First-principles data

Crystal & Space group & Case & experiment & Method & Remark & Result \\
\hline
SnPb$_{3}$Te$_{4}$ & No. 12 & - & - & r2SCAN & - & average volume per atom 34.3 Å^3/atom \\
GaAl$_{2}$PAs$_{2}$ & No. 44 & - & - & LDA (VWN) & - & calculated band gap 1.35 eV \\
C$_{12}$H$_{12}$Cl$_{4}$N$_{2}$Pt & No. 2 & - & - & HSE06+D3(BJ) & - & conduction-band effective mass 0.95 m0 \\
FeB-type TiSi & - & - & - & r2SCAN & - & electron–phonon coupling constant times mean square phonon energy (r2SCAN, including any spin–orbit correction) 141 meV²; r2SCAN logarithmically averaged phonon energy ħω_log, with the spin-orbit coupling correction if any 30.0 meV \\
Al$_{5}$CuIrTi & No. 156 & - & - & HSE06 & - & calculated band gap 0.00 eV \\
InAsSe & No. 62 & hole transport & - & r²SCAN + SOC & The undoped crystal's own electrons and holes change the coefficient by 10 μV/K or more up to 10¹⁸ per cm³ at 900 K, and the second set's often at heavier doping and lower temperature too. Those values hang on the gap, and on giving electrons and holes the same relaxation time. r2SCAN usually makes a gap too narrow. HSE06 gives these bands a gap of 1.22 eV & S (900 K, doping 1e+18 cm⁻³) 409 μV/K; S (900 K, doping 1e+19 cm⁻³) 492 μV/K; S (900 K, doping 1e+20 cm⁻³) 301 μV/K; S (900 K, doping 1e+21 cm⁻³) 117 μV/K \\
Bi$_{2}$Se$_{3}$O$_{9}$ & No. 14 & conduction electrons & - & r²SCAN + SOC & - & S (900 K, doping 1e+18 cm⁻³) -688 μV/K; S (900 K, doping 1e+19 cm⁻³) -490 μV/K; S (900 K, doping 1e+20 cm⁻³) -290 μV/K; S (900 K, doping 1e+21 cm⁻³) -85 μV/K \\
CuNbO3 & C2/m & - & - & HSE06 & - & lattice thermal conductivity along the most conductive direction at room temperature from the Boltzmann transport equation with HSE06 4.27 W/mK \\
Au$_{2}$GeP$_{2}$ & No. 12 & - & - & r2SCAN & - & average volume per atom 19.4 Å^3/atom \\
dolomite (CaMgC$_{2}$O$_{6}$) & - & - & C33 113 GPa (dolomite, 298 K), C44 40.5 GPa (Brillouin scattering) & AM05 & - & second-order elastic constant C$_{33}$ 106 GPa; second-order elastic constant C$_{44}$ 38.4 GPa; second-order elastic constant C$_{66}$ 64.0 GPa \\
AuAgS & No. 11 & - & - & HSE06 + SOC & - & intrinsic thermopower at 600 K -242 μV/K; intrinsic thermopower at 900 K -173 μV/K \\
In$_{2}$Ag$_{2}$S$_{3}$Te & No. 5 & - & - & SG4 & doubtful: the gap is so narrow that the bands may be inverted & harmonic mean of the directional hole effective masses 0.136 m0 \\
Sn$_{4}$Sb$_{2}$P & No. 166 & - & - & Eliashberg theory (on r²SCAN's linear response, with PBEsol's spin-orbit correction) & - & Sommerfeld coefficient γ (r2SCAN, SOC-corrected where applicable) 8.30 mJ/(mol K²); anisotropic Migdal–Eliashberg critical temperature T$_{c}$ (r²SCAN, SOC-corrected where applicable) 1.9 K; total EPC strength 0.61; isotropic Eliashberg T$_{c}$ 1.8 K; r2SCAN London penetration depth λ$_{L}$ in the clean limit, including any SOC correction 54 nm; ξ$_{0}$ (clean limit, r2SCAN + any SOC correction) 390 nm \\
UCa$_{2}$Cs$_{3}$Se$_{6}$ & No. 12 & - & - & r²SCAN+rVV10 & - & electron effective mass along the b axis 4.1 m0; effective electron mass in the a direction 8.4 m0; electron effective mass perpendicular to the ab plane 34 m0 \\
PrZr3F15 & R3m & - & - & r2SCAN & - & m*$_{DOS}$ (electrons) 28 m0; conduction-band effective DOS at room temperature 3.6e+21 cm⁻³; energy of the next conduction band above the lowest one 0.00 eV; hole effective mass m$_{p}$* 23 m0; valence band DOS mass 15 m0; effective density of states in the valence band at room temperature 1.5e+21 cm⁻³ \\
Pnma K2SO4(100) on F-43m ZnSe(110) & - & - & - & r²SCAN+rVV10 with HSE06 band edges & - & valence band lineup (K$_{2}$SO$_{4}$ measured from ZnSe) -1.76 eV; conduction band lineup (K$_{2}$SO$_{4}$ measured from ZnSe) 3.48 eV \\